Simulation summary

tetragonal Ni2RhGe (#123)
functional: DFT (r2SCAN)
average Bader volume of Ni: 10.7 Å3
average Bader volume of Rh: 14.8 Å3
average Bader volume of Ge: 12.3 Å3

monoclinic SrZn2(AsO4)2 (#14)
functional: DFT (r2SCAN)
elastic stiffness constant C46: -6.1 GPa

rhombohedral Cd2Hg2ZnS5 (#160)
functional: r2SCAN+rVV10
calculated minimum vertical band gap: 0.579 eV

CuBSe2(101) [I-42d] deposited on Ca2GeO4(010) [Pnma]
functional: r2SCAN+rVV10
work of separation (WoS): 1.08 J m⁻²
shortest interatomic distance across the interface: 1.37 Å
interface dipole potential step ΔV: 1.67 eV

Y2ZrIr2In3 (Amm2)
functional: DFT (r2SCAN)
plasma energy ħω_p: 3.60 eV
rms electron group velocity at EF: 4.43 ×10⁵ m/s
resistivity–mean free path product (ρλ): 18.7 ×10⁻¹⁶ Ω m²
minimum plasma frequency: 2.81 eV
maximum plasma energy ħω_p: 4.72 eV
ρ0λ along the best axis: 12.4 ×10⁻¹⁶ Ω m²

monoclinic Li3Pr2(BO3)3 (#14)
functional: DFT (r2SCAN)
remark: 4f levels left out
distance to the convex hull: 1 meV per atom
ρ: 4.46 g/cm^3

hexagonal MnRhP (#189)
functional: DFT (r2SCAN)
largest local moment: 3.66 Bohr magnetons
μ0M: 0.00 T
magnitude of the spin polarisation P at the Fermi energy: 0.00 %
E(lowest non-FM order) − E(FM): -8 meV per magnetic atom
experimental value: saturation moment per atom = 1 μB (4.2 K, magnetization)

tetragonal Nb5AlSb2 (#140)
functional: DFT (r2SCAN)
formation energy per atom: -0.38 eV/atom